First-principles data

r2SCAN gives Tl$_2$CaPbO$_6$ (R3, #146) a field gradient Vzz (Ca) of 1.39 ×10²¹ V/m², a field gradient's asymmetry (Ca) of 0.00, a quadrupole coupling size (Ca) of 1.37 MHz, a highest NQR line (Ca) of 0.294 MHz, a field gradient Vzz (Pb) of 4.61 ×10²¹ V/m² and a field gradient's asymmetry (Pb) of 0.00.

r2SCAN+U predicts that Sr$_6$YFe(BO$_3$)$_6$ (R$\bar{3}$, #148) (at 600 K) has a frequency below which heat is carried (50%) of 54 cm-1 and a frequency below which heat is carried (90%) of 184 cm-1.

r2SCAN predicts that the (100) surface of Na2Mg2NiH6 (Pnma) (ending in 2 H over Na, from the bulk band edges) has a surface electron affinity of 1.4 eV.

r2SCAN+rVV10 predicts that Au$_3$HfTe$_4$ (P$\bar{4}$3m, #215) has a field gradient Vzz (Hf) of 0.00 ×10²¹ V/m², a field gradient Vzz (Te) of -22.7 ×10²¹ V/m² and a field gradient's asymmetry (Te) of 0.00.

r2SCAN gives NdPt$_2$Ge$_2$ (P4/nmm, #129) an electrons per atom (filled shells, Ge 4p) of 2.8 and a band centre from the Fermi level (filled shells, Ge 4p) of -3.99 eV.

rev-vdW-DF2 gives Bi$_2$Se (P$\bar{3}$m1, #164) (+2.25% shear strain between [11-20] and [1-100]) (remark: doubtful: the k-mesh, or the interpolation on it, may be too coarse) an energy relative to the unstrained cell of 1.276 meV/atom and a shear stress of 0.501 GPa.

r2SCAN+rVV10 with dielectric-dependent hybrid r2SCAN band edges gives tetragonal Ga$_2$AsP(100) [zincblende (110)] deposited on tetragonal AlGaAs$_2$(100) [zincblende (110)] (remark: not checked against measurements) a valence offset (film less substrate) of 0.09 eV and a conduction offset (film less substrate) of 0.08 eV.

LDA gives Au$_4$AgIn (C2/m, #12) (+1.6% uniaxial strain along [001]) a computed band gap of 0.0 eV.

PBEsol gives Zn$_2$Pt$_5$Cu (I4/mmm, #139) a lowest optical phonon at the zone centre (negative if imaginary) of 48.93 cm⁻¹, a resistivity from phonons at 300 K (in the basal plane) of 10.51 μΩ cm, a resistivity from phonons at 300 K (along c) of 10.52 μΩ cm, an electron-phonon coupling constant λ of 0.288 and an electrons' mean free path at 300 K of 10.23 nm.

mBEEF gives Hf$_2$AgS$_4$ (Fd$\bar{3}$m, #227) (remark: doubtful: it includes the strain energy of another functional's geometry) an energy of formation of -1.4 eV per atom.

r2SCAN + SOC predicts that mobile electrons in BeAs$_2$ (P2$_1$/c, #14) (remark: The undoped crystal's own electrons and holes change the coefficient by 10 μV/K or more up to 10¹⁸ per cm³ at 900 K, and the second set's often at heavier doping and lower temperature too. Those values hang on the gap, and on giving electrons and holes the same relaxation time. r2SCAN usually makes a gap too narrow. HSE06 gives these bands a gap of 1.40 eV) has a Seebeck coefficient at 300 K (doping 1e+18 per cm³) of -558 μV/K, a Seebeck coefficient at 300 K (doping 1e+19 per cm³) of -361 μV/K, a Seebeck coefficient at 300 K (doping 1e+20 per cm³) of -176 μV/K and a Seebeck coefficient at 300 K (doping 1e+21 per cm³) of -33 μV/K.

HSE06 gives Al2VO4 (Imma) a largest atomic moment of 2.10 μB, a magnetisation of 0.00 T and a lead of parallel spins over the best other order of -285 meV per magnetic atom.

optPBE-vdW predicts that MgAu$_2$Se$_4$ (I4$_1$/a, #88) has a volume of 23 Å³ per atom.

r2SCAN+rVV10 gives the (12-30) surface of Zn2In3Sn2N7 (P3) a surface energy of 1.7 J/m².

r2SCAN predicts that a Cd-for-Al substitution in a-Al$_{40}$O$_{60}$ (at.%) (mean over sites, Fermi level at the valence band's top, against hcp Cd and fcc Al) (remark: the same calculation in HSE06 failed its lab check; a learned potential made the glass) has a formation energy (charge 0) of 7.24 eV and a formation energy (charge -1) of 7.72 eV.

r2SCAN+rVV10 predicts that Cs$_2$PuO$_2$Cl$_4$ (C2/m, #12) has a rms displacement along one axis at 298 K (Cs) of 0.166 Å, a rms displacement along one axis at 298 K (Pu) of 0.137 Å, a rms displacement along one axis at 298 K (O) of 0.190 Å and a rms displacement along one axis at 298 K (Cl) of 0.171 Å.

As measured, PbO (litharge (α, tetragonal), P4/nmm) has a band gap of 1.9 eV. LDA predicts that PbO (P63mc) has a computed band gap of 1.4 eV.

r2SCAN+U predicts that Fr$_2$MoOF$_5$ (I4mm, #107) has a mean Bader charge (Fr) of 0.96 e, a mean Bader charge (Mo) of 2.79 e, a mean Bader charge (O) of -0.94 e and a mean Bader charge (F) of -0.75 e.

Experiment gives BaBiO2Cl (Cmcm) a band gap of 3.71 eV (powder, UV-vis diffuse reflectance). GW (G₀W₀@r2SCAN) predicts that BaBiO$_2$Cl (Cmcm, #63) has a computed least direct gap of 5.04 eV, a quasiparticle weight at valence top of 0.78, a quasiparticle weight at conduction bottom of 0.84, a computed band gap with spin-orbit coupling of 4.71 eV and a computed least direct gap with spin-orbit coupling of 4.74 eV.

r2SCAN predicts that Cu$_3$AgAu$_4$ (Pmma, #51) has a reflectance (450 nm) of 54 %, a reflectance (550 nm) of 66 %, a reflectance (633 nm) of 71 % and a reflectance (650 nm) of 72 %.

r2SCAN predicts that Sr$_4$Pd$_4$Al (P4$_2$/n, #86) has a plasma frequency of 2.54 eV, a rms Fermi velocity of 3.64 ×10⁵ m/s, a resistivity times mean free path of 30.8 ×10⁻¹⁶ Ω m², a lowest plasma frequency of 2.10 eV, a highest plasma frequency of 2.73 eV and a resistivity times mean free path along best axis of 27.4 ×10⁻¹⁶ Ω m².

PBEsol predicts that WCu2Al (P4mm) has a lowest optical phonon at the zone centre (negative if imaginary) of 120.7 cm⁻¹, a resistivity from phonons at 300 K (in the basal plane) of 13.05 μΩ cm, a resistivity from phonons at 300 K (along c) of 19.98 μΩ cm, an electron-phonon coupling constant λ of 0.387 and an electrons' mean free path at 300 K of 9.908 nm.

r2SCAN+rVV10 with HSE06 band edges gives a vacant Zn site in ordered Hg$_{0.5}$Zn$_{0.5}$Se (Pna2$_1$, #33) a unpaired electrons (charge +2) of 0.00, a unpaired electrons (charge 0) of 0.00, a unpaired electrons (charge -1) of 1 and a unpaired electrons (charge -2) of 0.00.

r2SCAN+U gives AcFeSbO$_6$ (P$\bar{3}$1c, #163) an electrons per atom (filled shells, Fe 3d) of 5.6, a band centre from the valence band top (filled shells, Fe 3d) of -5.91 eV, an electrons per atom (filled shells, Ac 6d) of 0.9, a band centre from the valence band top (filled shells, Ac 6d) of -3.24 eV, an electrons per atom (filled shells, Ac 5f) of 0.4 and a band centre from the valence band top (filled shells, Ac 5f) of -2.66 eV.

r2SCAN gives Sr$_2$AlRuO$_6$ (Fm$\bar{3}$m, #225) (at 300 K) a cubic forces at classical thermal displacements percent of harmonic of 15, a four phonon percent of heat carrying phonons scattering of 18 and a tunnelling percent of conductivity of 8.

HSE06 predicts that Mg6GeO8 (Fm-3m) has a lattice constant a of 8.379 Å, a density of 3.912 g/cm³, a mean distance to the nearest neighbour of 2.005 Å, a shortest distance from Mg to its first shell of neighbours of 2.095 Å and a longest distance from Mg to its first shell of neighbours of 2.104 Å.

HSE06 gives Tb4Ga2O9 (P21/c) (remark: 4f levels left out) a computed band gap of 5.2 eV.

Measurements on CaZrO3 (Pnma) find a linear thermal expansion coefficient of 10.4 10⁻⁶/K (298 to 1675 K, high-temperature X-ray diffraction) and a linear thermal expansion coefficient of 10.5 10⁻⁶/K (mean). r2SCAN, quasi-harmonic to first order gives orthorhombic perovskite CaZrO$_3$ a mean linear thermal expansion at 300 K by r2SCAN of 8.4 10⁻⁶/K, a mean linear thermal expansion from 300 to 1000 K by r2SCAN of 9.6 10⁻⁶/K, a mean Grüneisen parameter at 300 K by r2SCAN of 1.56, a thermal pressure coefficient at 300 K by r2SCAN of 4.02 MPa/K, a thermal expansion along a at 300 K by r2SCAN of 12.6 10⁻⁶/K and a thermal expansion along b at 300 K by r2SCAN of 2.1 10⁻⁶/K.

HSE06 gives Al3BN4 (Pmn21) a computed band gap of 5.8 eV.

r2SCAN gives Y2AuSi2 (P4/mbm) a states at Fermi level with spin-orbit coupling of 0.46 per eV per atom.

r2SCAN+U gives NiAu$_2$GaO$_6$ (C2/c, #15) (at 300 K) a lattice thermal conductivity (a) of 14 W/(m K), a lattice thermal conductivity (b) of 15 W/(m K) and a lattice thermal conductivity (c) of 7.3 W/(m K).

HSE06 predicts that V (Im-3m) has a density of states within about 0.4 eV of the Fermi level of 1.308 states/eV per atom.